Calculated properties

At the DFT-PBE level, Co2 Fe3 Y1 in P6/mmm shows a maximum local moment m_max of 2.49 μB, a spontaneous magnetization of 1.35 T, a magnitude of the spin polarization at the Fermi level of 64 % and an energy gain of the FM state over the most stable alternative spin configuration of 93 meV per magnetic atom.
According to GW (G0W0@r2SCAN), K1 Na2 O4 V1 in Pmn21 (start: r²SCAN) has a calculated band gap of 6.93 eV.
At the WC level, B1 silver chloride (initial structure: P21/m) (remark: doubtful: it includes the strain energy of another functional's geometry) shows an E − E_rocksalt of 0.11 meV per atom.
At the r2SCAN+rVV10 level, CaIn2Te4 in R-3m shows a volume per atom of 36.4 Å³/atom.
Experiment gives Nb (Im-3m) a volume of 17.98 Å³/atom (diffraction). According to GFN1-xTB (tight binding), body-centered cubic niobium has a volume per atom of 19.1 Å³/atom.
According to VASP (PBEsol), CuInSe2 with 30% CuGaSe2, doped with 10^17 cm⁻³ Mg, grown at 600 °C with anion share 1 and copper share 1 has an acceptor level above the valence band maximum of 0.0393 eV.
At the DFT-PBEsol level, ordered In0.25Ga0.75P in P-4m2 shows a hole effective mass mh* harmonically averaged over directions of 0.195 m0, an isotropic shear modulus μ (Hill approximation) of 46.18 GPa, a Hill-averaged Young's modulus of 116.0 GPa, a C11 of 149.2 GPa and a C12 of 29.74 GPa.
At the DFT (r2SCAN) level, C3 Ca1 Co3 La3 in Imm2 shows an enthalpy of formation of -0.10 eV/atom.
At the DFT-PBEsol level, Hf1 N3 Nb1 Ti1 in I4mm shows a volume per atom of 10.5 Å³/atom.
At the DFT (r2SCAN) level, B1 K1 O4 Si1 in P63 shows a volume per atom of 11.7 Å³/atom.
According to r2SCAN+U ΔSCF estimate, scaled to measurement, H6 K1 Rb1 Si2 in Pm has an estimated lowest Eu²⁺ 4f→5d absorption energy of 2.90 eV.
According to DFT (r2SCAN), Ga1 Ti1 in Pm-3m has an average DOS within approximately ±0.2 eV of the Fermi level of 1.088 states/eV per atom, a mean Fermi speed of 2.997 10⁵ m/s, a direction-averaged ωp of 4.925 eV and a directionally averaged resistivity–mean free path product of 8.001 10⁻¹⁶ Ω m².
As measured, unstrained LiCoO2 (R-3m) has a volume of 8.04 Å³/atom (298 K, diffraction). According to PET-OMAD-S (machine-learned potential), O3-lithium cobalt oxide (under biaxial strain of +1.5% in the (0001) plane) has a volume per atom of 8.1 Å³/atom.
According to DFT (r2SCAN), O23 Si12 in P21 has an enthalpy of formation of -2.94 eV/atom.
According to DFT-PBE, H2 Mg1 O5 P2 in I41 has a volumetric mass density of 0.88 g/cm3, an E_hull (compound itself excluded from the hull) of 37 meV per atom and a cohesive energy of 4.68 eV/atom.
According to DFT (r2SCAN), Na2 P2 Th1 in P63/mmc has a volumetric mass density of 4.61 g/cm3, an E_hull (compound itself excluded from the hull) of 122 meV per atom and a cohesive energy of 3.90 eV/atom.